* ordered ScIr2Ga0.5Al0.5 in P4/mmm: r2SCAN shear modulus 111 GPa, Young's modulus of elasticity 285 GPa, Poisson's coefficient ν 0.28, mass density 13.3 g/cm3, inverse volume compressibility 212 GPa, Ranganathan–Ostoja-Starzewski anisotropy index 0.03
* HgBa2S3 in Pnma: r2SCAN+rVV10 shear modulus 25.6 GPa, Young's modulus of elasticity 64.9 GPa, Poisson's coefficient ν 0.27, mass density 5.67 g/cm3, inverse volume compressibility 46.9 GPa, Ranganathan–Ostoja-Starzewski anisotropy index 0.14 [experimental value: density 5.65 g/cm³ (orthorhombic, X-ray density)]
* CuCrO2 in C2/m: r2SCAN+U shear modulus 61.2 GPa, Young's modulus of elasticity 164 GPa, Poisson's coefficient ν 0.34, mass density 5.62 g/cm3, inverse volume compressibility 160 GPa, Ranganathan–Ostoja-Starzewski anisotropy index 2.1 [experimental value: CuCrO2 (R-3m): bulk modulus 156.7 GPa (powder, high-pressure X-ray diffraction)]
* YPdAgIn in F-43m: r2SCAN shear modulus 24.3 GPa, Young's modulus of elasticity 67.3 GPa, Poisson's coefficient ν 0.39, mass density 8.62 g/cm3, inverse volume compressibility 98.1 GPa, Ranganathan–Ostoja-Starzewski anisotropy index 0.24
* GaFe6Ti5 in Cmmm: r2SCAN shear modulus 114 GPa, Young's modulus of elasticity 289 GPa
* Al2ScY6 in C2/m: r2SCAN shear modulus 27.0 GPa, Young's modulus of elasticity 68.4 GPa, Poisson's coefficient ν 0.27, mass density 4.16 g/cm3, inverse volume compressibility 49.2 GPa, Ranganathan–Ostoja-Starzewski anisotropy index 1.4
* In4PtIrBa2 in Amm2: r2SCAN shear modulus 26.7 GPa, Young's modulus of elasticity 68.2 GPa, Poisson's coefficient ν 0.28, mass density 8.74 g/cm3, inverse volume compressibility 46.3 GPa, Ranganathan–Ostoja-Starzewski anisotropy index 0.99
* ordered Hf1.5Zr0.5InC in P3m1: r2SCAN shear modulus 98.5 GPa, Young's modulus of elasticity 238 GPa, Poisson's coefficient ν 0.21, mass density 10.3 g/cm3, inverse volume compressibility 135 GPa, Ranganathan–Ostoja-Starzewski anisotropy index 0.06
* TlCu3O4 in Fm-3m: r2SCAN+U shear modulus 34 GPa, Young's modulus of elasticity 94 GPa
* Cu2ScSi in Cmcm: r2SCAN shear modulus 64.9 GPa, Young's modulus of elasticity 166 GPa, Poisson's coefficient ν 0.28, mass density 5.74 g/cm3, inverse volume compressibility 127 GPa, Ranganathan–Ostoja-Starzewski anisotropy index 0.55
* BiSb2 in P-3m1: r2SCAN+rVV10 shear modulus 23 GPa, Young's modulus of elasticity 58 GPa
* zeta-V4C3: r2SCAN shear modulus 165 GPa, Young's modulus of elasticity 412 GPa, Poisson's coefficient ν 0.25, mass density 5.86 g/cm3, inverse volume compressibility 273 GPa, Ranganathan–Ostoja-Starzewski anisotropy index 0.44